In the laboratory, KC3O4N5 (P21/c, Z = 4, 170 K, diffraction) shows a volume of the conventional unit cell of 657.2 Å³.

In the laboratory, C3H3ON2 (P-1, Z = 4, 153 K, diffraction) shows a volume of the conventional unit cell of 335.2 Å³.

According to lab measurements, Sm2Sn2O7 (cubic pyrochlore, Fd-3m, Z = 8, 300 K, neutron powder diffraction) has a volume of the conventional unit cell of 1161 Å³.

In the laboratory, URu2Si2 (ThCr2Si2 type, I4/mmm, Z = 2, 294 K) shows a volume of the conventional unit cell of 163.4 Å³.

In the laboratory, HgS (β, F-43m, 8 atoms per cell, single crystal) shows a volume of the conventional unit cell of 200.3 Å³.

In the laboratory, La3Co29Si4B10 (P4/nmm, Z = 2, diffraction) shows a volume of the conventional unit cell of 1009 Å³.

According to lab measurements, ZrP (β, hexagonal TiP type, P63/mmc, Z = 4, X-ray powder diffraction) has a volume of the conventional unit cell of 146.6 Å³.

According to lab measurements, Ho3Ga5O12 (garnet, Ia-3d, 160 atoms per cell) has a volume of the conventional unit cell of 1856 Å³.

In the laboratory, CoGa5U (HoCoGa5 type, P4/mmm, 7 atoms per cell, diffraction) shows a volume of the conventional unit cell of 120.7 Å³.

In the laboratory, Mn3IrSi (P213, Z = 4) shows a volume of the conventional unit cell of 274.6 Å³.

According to lab measurements, Nb3Sn (Cr3Si type, Pm-3n, Z = 2, 75 at.% Nb) has a volume of the conventional unit cell of 148.1 Å³.

In the laboratory, C9H12O (P-1, 44 atoms per cell, 233 K, diffraction) shows a volume of the conventional unit cell of 381.2 Å³.

In the laboratory, NiTiO3 (ilmenite, R-3, hexagonal axes, Z = 6, 298 K) shows a volume of the conventional unit cell of 302.2 Å³.

According to lab measurements, KI (rock-salt, Fm-3m, Z = 4, 298 K) has a volume of the conventional unit cell of 353.4 Å³.

In the laboratory, UH10N2O7 (Pbcn, Z = 4, diffraction) shows a volume of the conventional unit cell of 780 Å³.

According to lab measurements, Nb3Au (Pm-3n, 8 atoms per cell, diffraction) has a volume of the conventional unit cell of 140.4 Å³.

According to lab measurements, InAs (F-43m, 8 atoms per cell, unstrained) has a volume of the conventional unit cell of 222.5 Å³.

In the laboratory, RbCdN3O6 (Pm-3, Z = 1, diffraction) shows a volume of the conventional unit cell of 155.3 Å³.

According to lab measurements, NaWO3 (perovskite, Pm-3m, Z = 1) has a volume of the conventional unit cell of 57.61 Å³.

According to lab measurements, CeAlGe (body-centred tetragonal, I41md, Z = 4, powder X-ray diffraction) has a volume of the conventional unit cell of 271.3 Å³.

In the laboratory, Pb (Fm-3m, 4 atoms per cell, diffraction) shows a volume of the conventional unit cell of 121.3 Å³.

In the laboratory, Sm2O3 (cubic C-type (bixbyite), Ia-3, 80 atoms per cell) shows a volume of the conventional unit cell of 1307 Å³.

In the laboratory, AlSb (sphalerite, F-43m, 8 atoms per cell, 298 K) shows a volume of the conventional unit cell of 231 Å³.

In the laboratory, NaBr (Fm-3m, Z = 4) shows a volume of the conventional unit cell of 216 Å³.

According to lab measurements, GdCo4B (P6/mmm, 12 atoms per cell) has a volume of the conventional unit cell of 151 Å³.

In the laboratory, PrCo2As2 (I4/mmm, Z = 2, 295 K, powder X-ray diffraction) shows a volume of the conventional unit cell of 164.1 Å³.

In the laboratory, RbSnI3 (Pnma, 20 atoms per cell, diffraction) shows a volume of the conventional unit cell of 836.8 Å³.

According to lab measurements, Tm9Fe10Ge10 (Immm, 58 atoms per cell, diffraction) has a volume of the conventional unit cell of 997.3 Å³.

According to lab measurements, C5H6 (R-3, hexagonal axes, 132 atoms per cell, 90 K, diffraction) has a volume of the conventional unit cell of 1234 Å³.

According to lab measurements, PbS (galena, Fm-3m, Z = 4, 374 K, X-ray diffraction) has a volume of the conventional unit cell of 210.1 Å³.

In the laboratory, MgCO3 (R-3c, hexagonal axes, Z = 6, powder XRD) shows a volume of the conventional unit cell of 279.2 Å³.

In the laboratory, C5H7O2N3 (P21/c, 68 atoms per cell, 290 K, diffraction) shows a volume of the conventional unit cell of 679.7 Å³.